- tetragonal Al4CON2 in I-42m, no. 121, at 300 K: r2SCAN frequency below which phonons contribute 50% of κ_L 186 1/cm, frequency below which phonons contribute 90% of κ_L 347 1/cm
- rhombohedral YScBiSe (yttrium scandium bismuth selenide) in R3m, no. 160: r2SCAN+rVV10 computed band gap including spin-orbit coupling 0.00 eV
- trigonal LaGaGe2 (lanthanum gallium germanide) in P-3m1, no. 164: r2SCAN number of electrons in occupied 4p states per Ga atom 1.8, centre of gravity of the occupied Ga 4p states with respect to the Fermi energy -4.28 eV, number of electrons in occupied 4s states per Ge atom 1.3, centre of gravity of the occupied Ge 4s states with respect to the Fermi energy -8.75 eV, number of electrons in occupied 4p states per Ge atom 2.8, centre of gravity of the occupied Ge 4p states with respect to the Fermi energy -3.17 eV
- chalcopyrite ZnGeAs2 in I-42d: rev-vdW-DF2 longitudinal wave velocity v_l 4.64 km/s, shear-wave speed 2.69 km/s, Debye temperature 310 K [experiment: transverse speed of sound = 2.73 km/s, Debye temperature = 263 K (from elastic constants)]
- SnMo2O8 in P213: r2SCAN bulk modulus K 89 GPa
- rhombohedral LiFeHfSnO6 in R3, no. 146, on the lattice of LiFeHfTiO6: r2SCAN net spin moment 0.50 μB/atom
- cubic Sc-Mg-Rh compound ScMgRh4 in F-43m, no. 216: r2SCAN EFG V_zz (Sc) 0.00 ×10²¹ V/m², EFG V_zz (Mg) 0.00 ×10²¹ V/m², EFG V_zz (Rh) -1.14 ×10²¹ V/m², η of the EFG at Rh 0.00
- monoclinic C2H3KS3 in P21/c, no. 14: r2SCAN+rVV10 elastic constant C46 0.0 GPa
- triclinic C12H12N10NiO4S2 in P-1, no. 2: r2SCAN+rVV10 bulk modulus K 17 GPa
- BeZnSi2P4 in I-4, holes: HSE06 + SOC (PF/τ)_max (300 K) 19 ×10¹⁰ W/(m K² s), (PF/τ)_max (600 K) 54 ×10¹⁰ W/(m K² s), (PF/τ)_max (900 K) 94 ×10¹⁰ W/(m K² s)
- triclinic W4PCl11 in P1, no. 1: r2SCAN+U+rVV10 rigidity modulus 8.4 GPa, modulus of elasticity 21.7 GPa, Poisson ratio (ν) 0.29, density ρ 4.82 g/cm^3, bulk modulus (K) 15.9 GPa, universal elastic anisotropy (A_U) 5.9
- orthorhombic In-Ga-Sn compound In3GaSn2 in Cmmm, no. 65: r2SCAN elastic constant C11 62.2 GPa, elastic constant C12 35.2 GPa, elastic constant C13 48.4 GPa, elastic constant C22 50.7 GPa, elastic constant C23 31.0 GPa, elastic constant C33 57.7 GPa
- amorphous O-La-Hf (18.2 at.% La and 18.2 at.% Hf, balance O), Pb(Hf) center, mean over sites: HSE06 (remark: this method missed its lab check; a learned potential made the glass; only 2 of 6 sites gave a value) +1 → 0 charge transition level above the valence band top, atoms fixed in the relaxed structure of charge state +1 2.25 eV, vertical charge transition level below the CBM, charge +1 to 0 3.03 eV
- Sc2Ta4In3C3 in C2/c: r2SCAN ρλ product along the least favorable axis 47.0 ×10⁻¹⁶ Ω m²
- Ba2GaGeP in P21/m: r2SCAN+rVV10 hull distance 49 meV atom⁻¹, cohesive energy (E_coh) 3.89 eV/atom, density ρ 4.65 g/cm^3
- orthorhombic Ca-Ir-In compound CaIrIn4 in Cmcm, no. 63: r2SCAN Fermi-level density of states 0.42 per eV per atom
- ScRuP in P-62m, holes: r2SCAN + SOC (remark: The undoped crystal's own electrons and holes change the coefficient by 10 μV/K or more up to 10²¹ per cm³ at 300 K, up to 10²¹ at 600 K and up to 10²¹ at 900 K, and the second set's often at heavier doping and lower temperature too. Those values, of which some even have their sign reversed, hang on the overlap, and on giving electrons and holes the same relaxation time. r2SCAN can close a real gap. HSE06 gives these bands no gap) Seebeck coefficient at 600 K and a carrier concentration of 1e+18 cm⁻³ -1 uV/K, Seebeck coefficient at 600 K and a carrier concentration of 1e+19 cm⁻³ -1 uV/K, Seebeck coefficient at 600 K and a carrier concentration of 1e+20 cm⁻³ -1 uV/K, Seebeck coefficient at 600 K and a carrier concentration of 1e+21 cm⁻³ -3 uV/K
- monoclinic Ag2HgGeTeSe3 in Cm, no. 8: HSE06 computed E_g^dir 0.39 eV, computed band gap including spin-orbit coupling 0.33 eV, computed E_g^dir (with SOC) 0.33 eV
- monoclinic LiCrSi2O6 in C2/c, no. 15: r2SCAN+U hull distance 0.0 meV atom⁻¹, density ρ 3.43 g/cm^3
- monoclinic Fe-Pt-Co compound Fe2Pt3Co7 in C2/m, no. 12: PBEsol net spin moment 1.52 μB/atom
- Cu3Au-type Mn3Ge: r2SCAN frequency-pressure slope of the highest phonon mode 5.5 cm-1/GPa, mode gamma of the highest-energy phonon 1.71, minimum mode Grüneisen parameter for frequencies at or above 50 cm-1 1.48, elastic bulk modulus 84 GPa [experiment: Mn3Ge (hexagonal, P63/mmc): bulk modulus = 66 GPa (resonant ultrasound spectroscopy)]
- hexagonal Zr2Br3Cl3 in P-62m, no. 189, at 300 K: r2SCAN+rVV10 lattice contribution to the thermal conductivity parallel to a 0.54 W/(m K), lattice thermal conductivity κ_l in the b direction 0.54 W/(m K), lattice thermal conductivity along [001] 5.5 W/(m K)
- hexagonal Ca-Mg compound Ca3Mg4 in P63/m, no. 176: r2SCAN ρλ product along the least favorable axis 19.9 ×10⁻¹⁶ Ω m²
- orthorhombic PtP2O6 in Pmna, no. 53, CB electrons: HSE06 + SOC Seebeck coefficient at room temperature and a carrier concentration of 1e+18 cm⁻³ -699 uV/K, Seebeck coefficient at room temperature and a carrier concentration of 1e+19 cm⁻³ -500 uV/K, Seebeck coefficient at room temperature and a carrier concentration of 1e+20 cm⁻³ -303 uV/K, Seebeck coefficient at room temperature and a carrier concentration of 1e+21 cm⁻³ -117 uV/K
- Im-3m Na(110) on P63/mmc Tc(0001): r2SCAN+rVV10 ideal work of separation 1.45 J/m^2, closest atomic contact across the interface 2.89 angstrom, contact potential difference V_CPD -1.81 eV
- titanium nitride (100)/niobium-tin (110) stack: r2SCAN+rVV10 ideal work of separation 3.02 J/m^2, closest atomic contact across the interface 2.08 angstrom, contact potential difference V_CPD -0.837 eV
- Sn2GeSi in I-42d, Ti on Sn's site: r2SCAN, against HSE06's band edges acceptor level position above E_v 0.46 eV, energy separation between the deepest defect level and the nearest band edge 0.13 eV
- monoclinic BaSi7N10 in Pc, no. 7, N(i) center, in the growth that favours it most: r2SCAN with HSE06 band edges formation energy for E_F in the middle of the band gap 4.33 eV
- La5Ru2 in C2/c: r2SCAN phonon-limited resistivity at room temperature along the most conductive direction (r2SCAN) 215.50 μΩ cm, ratio of the largest to the smallest principal resistivity calculated with r2SCAN 1.57, ρ_ph(77 K) from Ziman's formula with r2SCAN 63.48 μΩ cm, r2SCAN relative temperature coefficient of the electron-phonon resistivity, d(ln ρ)/dT, at room temperature 0.339 % per K, electron transport lifetime τ_tr at room temperature (Drude model, r2SCAN) 4.5 fs, Drude plasma frequency calculated with r2SCAN 1.97 eV
- PtNi2Cu3Al6 in Fmm2: HSE06 electronic DOS in a window of about ±0.4 eV centered on the Fermi energy 0.183 states/eV per atom
- monoclinic W2S3Te in C2/m, no. 12, isolated sheet, 2 layers: PET-OMAD-S+D3(BJ) (machine-learned potential) cleavage energy 0.95 J/m^2
- tetragonal InVI2F in P4/mmm, no. 123: r2SCAN+U+rVV10 hull distance 131 meV atom⁻¹, density ρ 5.35 g/cm^3, spin-orbit-corrected formation energy per atom -1.195 eV/atom